Computed values

crystal	symmetry	measured	theory	cell volume per atom [A^3/atom]
AgSn(SO4)2	R-3	-	DFT-r2SCAN	12.6
ZnF2 (zinc difluoride)	Pa-3	ZnF2 (P42/mnm): volume = 11.56 Å³/atom (293 K, diffraction)	DFT-r2SCAN	10.5
ordered Ge0.875Si0.125	P-43m	-	DFT-r2SCAN	22.4
Na3WF7	Cm	-	r2SCAN+U	13.4